Calculated properties

PBEsol gives Ta2W4Ru (R-3m) a compression modulus of 291 GPa. r²SCAN+U gives V4O5 (I4/m) a compression modulus of 185 GPa. r2SCAN gives RbOH·H2O (Cmc2_1) a compression modulus of 25 GPa. r2SCAN predicts that SrRuO3(O2) (P-1) has a compression modulus of 55 GPa. r²SCAN+rVV10 gives Ba2SrTe3 (Immm) a compression modulus of 34 GPa. r2SCAN gives CaMg14Ga (Amm2) a compression modulus of 38 GPa. r2SCAN gives Zr8C3O2 (C2/m) a compression modulus of 170 GPa. r2SCAN gives Sr2Rh4InAs3 (P-4m2) a compression modulus of 116 GPa. r2SCAN gives LaHO (P4/nmm) a compression modulus of 102 GPa. rigid-ion Morse (force field) gives Gd2Ti2O7 (C2/m) a compression modulus of 98 GPa. When Gd2Ti2O7 (Fd-3m) is measured, the bulk modulus is 176 GPa (high-pressure X-ray diffraction). PET-OMAD-S (machine-learned potential) predicts that BaPdZn2 (R-3m) has a compression modulus of 50 GPa. r2SCAN gives HfPd2Bi (P4/mmm) a compression modulus of 120 GPa. r2SCAN predicts that SrCuAlSe3 (P2_1/m) has a compression modulus of 55 GPa. PBEsol predicts that TaHfW2 (Fm-3m) (lattice parameters set to TaNbW2 values) has a compression modulus of 262 GPa. r2SCAN gives ReCoB (Pnma) a compression modulus of 374 GPa. PET-MAD-S 1.6 (machine-learned potential) gives InAl2BAs4 (Amm2) a compression modulus of 71 GPa.